Simulation summary

Task: estimate the HSE06 result for cubic double perovskite Ba2BiTaO6.
Answer: calculated VBM–CBM gap 3.66 eV
In experiments on Ba2BiTaO6 (R-3), the band gap is 3.2 eV (film, 40 nm, optical absorption).

Task: estimate the r2SCAN result for Ca2La3Ge3 in P63/mcm.
Answer: Vzz at the Ca nucleus 0.12 ×10²¹ V/m², EFG asymmetry (Ca) 0.12, modulus of the calcium nuclear quadrupole coupling e²Qq/h 0.117 MHz, highest pure quadrupole resonance frequency of calcium 0.025 MHz, Vzz at the La nucleus -8.25 ×10²¹ V/m² and EFG asymmetry (La) 0.50

Task: estimate the HSE06 result for CsSe3 in P-1.
Answer: calculated VBM–CBM gap 1.55 eV

Task: estimate the PBEsol result for Au7In2Ga2 in C2/m.
Answer: minimum first-shell coordination distance d_min of Ga 2.559 Å and longest Ga–neighbour distance in the first coordination sphere 2.736 Å